When SrBiFeNbO6 (No. 146) is calculated with r2SCAN, the largest spin moment on one atom is 3.545 μB.

We ran LDA on CrCl3 (chromium trichloride) (No. 167) and found that its largest spin moment on one atom is 2.577 μB. In experiments on CrCl3 (R-3), the ordered moment is 2.86 μB (for Cr, at 5.5 K, by neutron diffraction, on a single crystal).

We ran HSE06 on the copper cobalt hafnium selenide Cu2CoHfSe4 (No. 121) and found that its largest spin moment on one atom is 2.479 μB.

We ran r2SCAN on MnS2 (manganese disulphide) (No. 166) and found that its largest spin moment on one atom is 3.159 μB. As measured, MnS2 (Pa-3) has an ordered moment of 5 μB (for Mn, 4.2 K).

When the rubidium uranium bromide Rb2UBr6 (No. 225) (+4.5% biaxial strain in the (001) plane, other dimensions held) is calculated with r2SCAN, the largest spin moment on one atom is 2.138 μB, the energy relative to the unstrained cell is 9.705 meV/atom and the mean in-plane stress, positive in tension is 0.848 GPa.

We ran PBEsol on GdSbO4 (No. 88) and found that its largest spin moment on one atom is 6.881 μB.

When the zirconium chromium manganese oxide ZrCr2MnO8 (No. 8) (on the lattice of TiCr2MnO8) is calculated with HSE06, the largest spin moment on one atom is 2.550 μB.

We ran LDA (VWN) on infinite-layer YNiO2 (P4/mmm) (remark: doubtful) and found that its largest spin moment on one atom is 0.000 μB.